hexagonal Cr<sub>2</sub>CAs (P6<sub>3</sub>/mmc) / r²SCAN / electric field gradient (EFG) V<sub>zz</sub> at arsenic nuclei: -11.9 ×10²¹ V/m² / η<sub>Q</sub>(As): 0.00 / abs(C<sub>Q</sub>) for As: 89.7 MHz / highest zero-field quadrupole resonance frequency of the As nuclei: 44.8 MHz
tetragonal IrRuYGe<sub>2</sub> (I-4m2) / r²SCAN / ε<sub>2</sub>^inter(0.5 eV): 12 / ε<sub>2</sub>^inter(0.75 eV): 25 / ε<sub>2</sub>^inter(1 eV): 19 / ε<sub>2</sub>^inter(1.25 eV): 11 / ε<sub>2</sub>^inter(1.5 eV): 11 / ε<sub>2</sub>^inter(2 eV): 15
rhombohedral Ce<sub>2</sub>H<sub>4</sub>S (R-3m) / r²SCAN / formation energy per atom: -1.14 eV/atom
rhombohedral In<sub>2</sub>Zn<sub>2</sub>Mg<sub>2</sub>La (R-3m) / r²SCAN / formation energy per atom: -0.35 eV/atom
ScMg2CBi (P4/mmm) / r²SCAN / bulk modulus K: 84 GPa
tetragonal SnNi<sub>4</sub>Ca<sub>2</sub>As<sub>3</sub> (P-4m2) / r²SCAN / Fermi-level density of states: 0.58 per eV per atom
orthorhombic Zn<sub>3</sub>Hg<sub>2</sub>S<sub>2</sub>Te<sub>3</sub> (Imm2) / Stillinger-Weber (force field) / lowest zone-centre optic mode frequency (negative when imaginary): 37.95 cm-1
orthorhombic Bi<sub>2</sub>PbNi (Pnma) / PBEsol / V/N: 25.4 Å^3/atom
orthorhombic RbAs (Cmcm) / r²SCAN / V/N: 35.3 Å^3/atom; vs lab value: RbAs (P212121): volume 34.27 Å³/atom (diffraction)
Fm-3m SrF<sub>2</sub>(111) grown on Fm-3m HfO<sub>2</sub>(111) / r2SCAN+rVV10 with HSE06 band edges / VBM of SrF<sub>2</sub> relative to HfO<sub>2</sub>: -2.59 eV / CBM of SrF<sub>2</sub> relative to HfO<sub>2</sub>: 1.05 eV
I4/mcm CuAl2(101) on I-42m Cu2CdSnTe4(103) / r2SCAN+rVV10 / minimum atom–atom distance between film and substrate: 2.50 Å / interface dipole (ID): -0.05 eV
Rb4GaBr7 (C2) / r2SCAN+rVV10 / average Bader volume of Rb: 29.5 Å3 / average Bader volume of Ga: 12.2 Å3 / average Bader volume of Br: 42.0 Å3